Calculated properties

Q: What does r²SCAN, harmonic, at constant volume give for Au₂Nb in P6/mmm, hexagonal (element: Au)?
A: The molar heat capacity at constant volume at 298 K (harmonic, r²SCAN) is 72.3 J/(mol K).

Q: What does PBEsol, quasi-harmonic to first order, at constant pressure, with the electrons' part, if any give for AgBr₃Li₂ in P3̄m1, trigonal?
A: The isobaric heat capacity C_p at 300 K (PBEsol) is 156.0 J/(mol K).

Task: estimate the r²SCAN+D4, harmonic, at constant volume result for Cl₄ILi in P1̄, triclinic.
Answer: molar heat capacity at constant volume at 298 K (harmonic, r²SCAN) 141.0 J/(mol K)

Q: What does r²SCAN, harmonic, at constant volume give for CaYAlO4 in C2/m?
A: The molar heat capacity at constant volume at 298 K (harmonic, r²SCAN) is 132.3 J/(mol K).

Task: estimate the PBEsol result for C₄TiZr₃ in Pm3̄m, cubic.
Answer: isotropically averaged linear thermal expansion coefficient (TEC) at 300 K 6.114 ppm/°C, overall Grueneisen parameter (T = 300 K) 1.709, heat capacity at 300 K under constant pressure 150.64 J/(mol K) and entropy at 298.15 K 127.84 J/(mol K)

Task: estimate the PET-OMAD-S (machine-learned potential) result for Br₃ClRb₄ in Pm3̄m, cubic.
Answer: isotropically averaged linear thermal expansion coefficient (TEC) at 300 K 42.92 ppm/°C, overall Grueneisen parameter (T = 300 K) 1.771, heat capacity at 300 K under constant pressure 210.88 J/(mol K) and entropy at 298.15 K 425.20 J/(mol K)

Q: What does PBEsol, quasi-harmonic to first order, at constant pressure, with the electrons' part, if any give for Mg2Rh5ZnB2 in P4/mbm?
A: The isobaric heat capacity C_p at 300 K (PBEsol) is 222 J/(mol K).

Task: estimate the PET-MAD, harmonic (on a structure that the potential relaxed and DFT didn't) result for As₃Cd₂KMg₂ in R3̄m, rhombohedral (element: K).
Answer: MLIP ratio of the top to the bottom of the first phonon gap (1 if gapless) 1.06, ZPE (MLIP) 27.3 meV per atom, MLIP vibrational entropy S_vib at 298 K 300.8 J/(mol K), harmonic phonon heat capacity at 298 K calculated with a machine-learned potential 189.6 J/(mol K), MLIP-predicted mean potassium phonon frequency 113 cm^-1 and √⟨u²⟩ per Cartesian direction for K at T = 298 K (machine-learned force field) 0.135 angstrom

Task: estimate the PBEsol result for D022 Al₃Nb in I4/mmm, tetragonal.
Answer: lowest Γ-point phonon frequency excluding acoustic modes (imaginary reported as negative) 174.4 cm^-1, isotropically averaged linear thermal expansion coefficient (TEC) at 300 K 8.720 ppm/°C, basal-plane linear expansion coefficient α_⊥ at 300 K 8.161 ppm/°C, linear thermal expansivity along c at 300 K 9.836 ppm/°C, overall Grueneisen parameter (T = 300 K) 1.509 and heat capacity at 300 K under constant pressure 88.48 J/(mol K)

Q: What does self-consistent phonons (a learned potential corrected by r²SCAN, on DFT's structure as the potential relaxed it when warm) give for antiperovskite Ca3SnO in Pm-3m (temperature: 300)?
A: The vibrational free energy at 300 K from SCPH with an r2SCAN-corrected potential is -11.5 meV per atom, the S_vib (300 K, SCPH, r2SCAN-corrected MLIP) is 153.5 J/(mol K) and the temperature above which the structure is dynamically stable by SCPH with a machine-learning potential corrected to r2SCAN is 0.0 K.

Q: What does PBEsol, harmonic give for InNaSe₂ in I4/mcm, tetragonal (element: Na)?
A: The upper bound over lower bound of the lowest phononic bandgap from DFT-PBEsol (taken as 1 without a gap) is 1, the harmonic ZPVE at the GGA-PBEsol level is 21.8 meV per atom, the S_vib (298 K, PBEsol) is 172.8 J/(mol K), the normalized first moment of the Na partial phonon DOS (PBEsol) is 100 cm^-1, the PBEsol ⟨F⟩ of Na is 15 N/m and the PBEsol rms displacement of Na along one axis at 0 K is 0.0903 angstrom.

Q: What does PBEsol give for Si₃Sn in P4̄m2, tetragonal?
A: The isotropically averaged linear thermal expansion coefficient (TEC) at 300 K is 3.441 ppm/°C, the overall Grueneisen parameter (T = 300 K) is 0.513, the heat capacity at 300 K under constant pressure is 85.44 J/(mol K) and the entropy at 298.15 K is 102.00 J/(mol K).

Q: What does PET-OMAD-S (machine-learned potential) give for GaSb (at 4 GPa)?
A: The isotropically averaged linear thermal expansion coefficient (TEC) at 300 K is 2.200 ppm/°C, the overall Grueneisen parameter (T = 300 K) is 0.300, the heat capacity at 300 K under constant pressure is 47.26 J/(mol K) and the entropy at 298.15 K is 77.12 J/(mol K).
In the lab, GaSb (F-43m) at ambient pressure shows a Grüneisen parameter of 0.75 (high-temperature value, thermal expansion), a heat capacity of 48.5 J/(mol K) (298.15 K) and a standard entropy of 76.1 J/(mol K) (298 K). In the lab, GaSb (zincblende, F-43m) at ambient pressure shows a linear thermal expansion coefficient of 6.7 10⁻⁶/K.

Task: estimate the a learned potential, harmonic, at constant volume, on a structure that the potential relaxed and DFT didn't result for Cu2BeSnTe4 in I-42m.
Answer: harmonic phonon heat capacity at 298 K calculated with a machine-learned potential 186.4 J/(mol K)

Q: What does r²SCAN+rVV10, harmonic give for Cs₂PdPt₂S₄ in Fmmm, orthorhombic?
A: The first phonon band gap edge ratio from r2SCAN (upper/lower, 1 when there is no gap) is 1.32, the phonon zero-point energy computed with the r2SCAN functional is 32.5 meV per atom and the lattice vibrational entropy (r2SCAN, T = 298 K) is 333.0 J/(mol K).

Task: estimate the PBEsol, quasi-harmonic to first order, at constant pressure result for BaCsOs₄P₄ in P4/mmm, tetragonal.
Answer: isobaric heat capacity C_p at 300 K (PBEsol) 229 J/(mol K)

Task: estimate the r²SCAN, harmonic result for Ag₂BrGaTe₂ in I4̄m2, tetragonal (element: Ag).
Answer: first phonon band gap edge ratio from r2SCAN (upper/lower, 1 when there is no gap) 1.1, phonon zero-point energy computed with the r2SCAN functional 18.9 meV per atom, lattice vibrational entropy (r2SCAN, T = 298 K) 295.8 J/(mol K), average vibrational frequency of Ag (r2SCAN) 70 cm^-1 and ⟨F⟩_Ag (r²SCAN) 45 N/m

Q: What does PET-OMAD-S (machine-learned potential) give for CdHgTe₂ in P3m1, trigonal?
A: The entropy at 298.15 K is 206.08 J/(mol K).

Task: estimate the PET-OMAD-S (machine-learned potential) result for CNZr₂ in P4/mmm, tetragonal.
Answer: lowest Γ-point phonon frequency excluding acoustic modes (imaginary reported as negative) 209.3 cm^-1, isotropically averaged linear thermal expansion coefficient (TEC) at 300 K 6.153 ppm/°C, basal-plane linear expansion coefficient α_⊥ at 300 K 6.206 ppm/°C, linear thermal expansivity along c at 300 K 6.049 ppm/°C, overall Grueneisen parameter (T = 300 K) 1.642 and heat capacity at 300 K under constant pressure 77.12 J/(mol K)

Q: What does PBEsol, quasi-harmonic to first order, at constant pressure, with the electrons' part, if any give for Hg₄SbTe₃ in P4̄3m, cubic?
A: The isobaric heat capacity C_p at 300 K (PBEsol) is 199.2 J/(mol K).

Q: What does PBEsol give for LuPd₃ in Pm3̄m, cubic?
A: The lowest Γ-point phonon frequency excluding acoustic modes (imaginary reported as negative) is 116.5 cm^-1, the isotropically averaged linear thermal expansion coefficient (TEC) at 300 K is 11.36 ppm/°C, the overall Grueneisen parameter (T = 300 K) is 2.144, the heat capacity at 300 K under constant pressure is 100.12 J/(mol K) and the entropy at 298.15 K is 155.08 J/(mol K).

Q: What does PBEsol give for Co₂RuTa in P4/mmm, tetragonal?
A: The lowest Γ-point phonon frequency excluding acoustic modes (imaginary reported as negative) is 140.9 cm^-1, the isotropically averaged linear thermal expansion coefficient (TEC) at 300 K is 7.572 ppm/°C, the overall Grueneisen parameter (T = 300 K) is 2.017, the heat capacity at 300 K under constant pressure is 97.28 J/(mol K) and the entropy at 298.15 K is 122.00 J/(mol K).

Task: estimate the PBEsol, quasi-harmonic to first order, at constant pressure, with the electrons' part, if any result for In₅Y₃ in Cmcm, orthorhombic.
Answer: isobaric heat capacity C_p at 300 K (PBEsol) 201.6 J/(mol K)

Task: estimate the r²SCAN, quasi-harmonic to first order, at constant pressure result for AlO₄Pa in I4₁/amd, tetragonal.
Answer: constant-pressure heat capacity C_p at 300 K computed with the r2SCAN functional 111.0 J/(mol K)

Q: What does PBEsol, quasi-harmonic to first order, at constant pressure give for Al₂S₄Zn in I4̄2m, tetragonal?
A: The isobaric heat capacity C_p at 300 K (PBEsol) is 150.5 J/(mol K).

Q: What does PBEsol, harmonic give for AgBe₂InTe₄ in I4̄, tetragonal?
A: The ratio of top to bottom frequency of the first phononic bandgap calculated with PBEsol (set to 1 when there is no gap) is 2.27, the harmonic ZPVE at the GGA-PBEsol level is 34.8 meV per atom, the S_vib (298 K, PBEsol) is 293.6 J/(mol K) and the vibrational heat capacity at 298 K from PBEsol harmonic phonon calculations is 180.8 J/(mol K).

Task: estimate the PET-MAD, harmonic, at constant volume, on a structure that the potential relaxed and DFT didn't result for H₄TaTi in I4₁/amd, tetragonal (element: H).
Answer: harmonic phonon heat capacity at 298 K calculated with a machine-learned potential 56.4 J/(mol K)

Task: estimate the harmonic phonons (r²SCAN+U, with PBEsol+U's Born charges) result for Cr₂MgO₄ in Cmcm, orthorhombic.
Answer: average vibrational frequency from r2SCAN with a Hubbard U correction 403 cm^-1, highest r2SCAN+U phonon frequency 719 cm^-1, vibrational zero-point energy at the r2SCAN+U level 74.9 meV per atom and harmonic isochoric heat capacity at 298 K from r2SCAN with a Hubbard U correction 126.7 J/(mol K)
In the lab, Cr2MgO4 (Fd-3m) shows a heat capacity of 126.8 J/(mol K) (298 K).

Task: estimate the PBEsol result for B1 AgBr (at 4 GPa).
Answer: isotropically averaged linear thermal expansion coefficient (TEC) at 300 K 17.37 ppm/°C, overall Grueneisen parameter (T = 300 K) 2.012, heat capacity at 300 K under constant pressure 50.48 J/(mol K) and entropy at 298.15 K 96.88 J/(mol K)
Measurements on AgBr (Fm-3m) at ambient pressure find a Grüneisen parameter of 2.05 (298 K), a heat capacity of 52.4 J/(mol K) (298.15 K, evaluated compilation) and a standard entropy of 107.1 J/(mol K) (298.15 K, evaluated compilation). Measurements on AgBr (cubic, Fm-3m) at ambient pressure find a linear thermal expansion coefficient of 35 10⁻⁶/K (350 K).

Task: estimate the self-consistent phonons (a learned potential corrected by r²SCAN+rVV10, on DFT's structure as the potential relaxed it when warm) result for BiKRb₂ in P6₃/mmc, hexagonal (temperature: 600).
Answer: minimum static SCPH frequency in the supercell at 600 K with a machine-learned potential corrected to r2SCAN 12 cm^-1, static ω of the softest cell-doubling phonon (T = 600 K, SCPH, r²SCAN-corrected ML potential) 15 cm^-1, lowest static optical phonon frequency at Γ (SCPH, r²SCAN-corrected potential, 600 K) 25 cm^-1, anharmonicity measure σ at 600 K from SCPH with an r2SCAN+rVV10-corrected potential 0.45, vibrational free energy at 600 K from SCPH with an r2SCAN-corrected potential -306.4 meV per atom and S_vib (600 K, SCPH, r2SCAN-corrected MLIP) 296.8 J/(mol K)

Q: What does PBEsol, harmonic give for GaGeLu in Cmcm, orthorhombic (element: Ge)?
A: The upper bound over lower bound of the lowest phononic bandgap from DFT-PBEsol (taken as 1 without a gap) is 1, the harmonic ZPVE at the GGA-PBEsol level is 23.7 meV per atom, the S_vib (298 K, PBEsol) is 118.2 J/(mol K), the normalized first moment of the Ge partial phonon DOS (PBEsol) is 156 cm^-1, the PBEsol ⟨F⟩ of Ge is 111 N/m and the PBEsol rms displacement of Ge along one axis at 0 K is 0.0413 angstrom.

Q: What does PBEsol give for Be in P6₃/mmc, hexagonal (at 6 GPa)?
A: The entropy at 298.15 K is 8.003 J/(mol K).
Measurements on Be (Mg type, P63/mmc) at ambient pressure find a standard entropy of 9.54 J/(mol K) (298 K).